Q: What unit cell volume has been measured for TbCoO3 (Pnma, 20 atoms per cell, diffraction)?
A: 208.5 Å³.

Q: What unit cell volume has been measured for LaNiO3 (R-3c, hexagonal axes, Z = 6, diffraction)?
A: 339.1 Å³.

Q: What unit cell volume has been measured for Mn13Si2SbO24 (P31m, Z = 3, diffraction)?
A: 1285 Å³.

Task: give the experimental result for Cd2SnO4 (Pbam, Z = 2, diffraction).
Answer: unit cell volume 175.1 Å³

Task: give the experimental result for Cs2NaFeF6 (Cs2NaCrF6 type, R-3m, hexagonal axes, Z = 6).
Answer: unit cell volume 1037 Å³

Q: What unit cell volume has been measured for ZnSnAs2 (chalcopyrite, I-42d, 16 atoms per cell, 298 K)?
A: 400.7 Å³.

Task: give the experimental result for GdB6 (CaB6 type (D21), Pm-3m, 7 atoms per cell).
Answer: unit cell volume 70.44 Å³

Task: give the experimental result for YPtMg (P-62m, Z = 3, powder X-ray diffraction).
Answer: unit cell volume 190.3 Å³

Q: What unit cell volume has been measured for FeH12C2N2Cl4 (P42/ncm, Z = 4, 90 K, diffraction)?
A: 975.1 Å³.

Q: What unit cell volume has been measured for TaSe2 (P-3m1, 3 atoms per cell, 3 K, neutron powder diffraction)?
A: 65.25 Å³.

Task: give the experimental result for Pr2Te4O11 (C2/c, 68 atoms per cell, diffraction).
Answer: unit cell volume 1040 Å³

Task: give the experimental result for CsBr (CsCl type, Pm-3m, Z = 1, 288 K).
Answer: unit cell volume 78.79 Å³

Q: What unit cell volume has been measured for Y2Mn2O7 (Fd-3m, 88 atoms per cell, 298 K, diffraction)?
A: 973.2 Å³.

Task: give the experimental result for Cs2NaAlF6 (12L elpasolite, Cs2NaCrF6 type, R-3m, hexagonal axes, 60 atoms per cell).
Answer: unit cell volume 985 Å³

Q: What unit cell volume has been measured for NpH16C4N8ClO6 (C2/c, Z = 4, diffraction)?
A: 1457 Å³.

Task: give the experimental result for Mn3Al2Si3O12 (Ia-3d, 160 atoms per cell, 156 K, diffraction).
Answer: unit cell volume 1564 Å³

Q: What unit cell volume has been measured for Pt3O4 (NaxPt3O4 type, Pm-3n, Z = 2, X-ray powder diffraction)?
A: 174.2 Å³.

Task: give the experimental result for RbVOF3 (Pbam, 24 atoms per cell, 93 K, diffraction).
Answer: unit cell volume 380.7 Å³

Q: What unit cell volume has been measured for CuInTe2 (I-42d, Z = 4, powder XRD)?
A: 476.6 Å³.

Task: give the experimental result for Al (fcc, Fm-3m, 4 atoms per cell, 298 K).
Answer: unit cell volume 64 Å³

Q: What unit cell volume has been measured for Ni(PdTe)2 (Ibam, Z = 4, single crystal, 295 K, single-crystal X-ray diffraction)?
A: 362.9 Å³.

Task: give the experimental result for Al (Fm-3m, 4 atoms per cell).
Answer: unit cell volume 66.23 Å³

Q: What unit cell volume has been measured for La (Fm-3m, 4 atoms per cell, diffraction)?
A: 149.2 Å³.

Task: give the experimental result for TbSi2Ir2 (I4/mmm, Z = 2, diffraction).
Answer: unit cell volume 162.2 Å³

Q: What unit cell volume has been measured for NdH6C5O7 (P-1, 38 atoms per cell, 291 K, diffraction)?
A: 385.2 Å³.

Q: What unit cell volume has been measured for UInAu2 (Heusler-type ordered CsCl-type, Fm-3m, 16 atoms per cell, 300 K, cubic, doubled Heusler-type cell, X-ray diffraction)?
A: 338.5 Å³.

Task: give the experimental result for Sr2Cu6P5 (I4/mmm, Z = 2, 293 K, diffraction).
Answer: unit cell volume 417.6 Å³

Q: What unit cell volume has been measured for Bi2Se3 (tetradymite type, R-3m, Z = 3, hexagonal axes)?
A: 424.7 Å³.

Q: What unit cell volume has been measured for NbTe4 (P4/mcc, Z = 2, X-ray diffraction)?
A: 289 Å³.

Task: give the experimental result for Cs (bcc, Im-3m, 2 atoms per cell).
Answer: unit cell volume 222.5 Å³

Q: What unit cell volume has been measured for Eu3GaO6 (Cmc21, 40 atoms per cell, diffraction)?
A: 562.7 Å³.

Task: give the experimental result for Fe2O3 (β, Ia-3, 80 atoms per cell).
Answer: unit cell volume 830.6 Å³